Task: estimate the r²SCAN result for CaAgAs in P4/nmm.
Answer: volume 21.9 Å³/atom
When CaAgAs (P-62m) is measured, the volume is 21.32 Å³/atom (diffraction).

Task: estimate the r²SCAN result for CrNa2As in Cmcm, #63.
Answer: largest atomic moment 3.63 μB, magnetisation 0.00 T and lead of parallel spins over the best other order -231 meV per magnetic atom

Task: estimate the r²SCAN result for ZrSiSe in P4/nmm.
Answer: volume 18.9 Å³/atom
When it is measured, the volume is 18.30 Å³/atom (diffraction).

Q: What does HSE give for Al2Si2O7 in P-31m, #162 (remark: without LO-TO splitting)?
A: The top optical phonon is 1210 cm-1.